With r²SCAN+rVV10, we obtain for monoclinic PbPtC4N4 (P2/c, no. 13) a ρ of 4.82 g/cm^3, a formation energy ΔE_cp relative to the most competing phases of 306 meV/atom and an atomisation energy per atom of 5.69 eV per atom. With PBE, we obtain for rhombohedral CuSrF4 (R-3, no. 148) a cell volume per atom of 17.0 Å3/atom. Measurements on CuSrF4 (I4/mcm) find a volume of 14.16 Å³/atom (diffraction).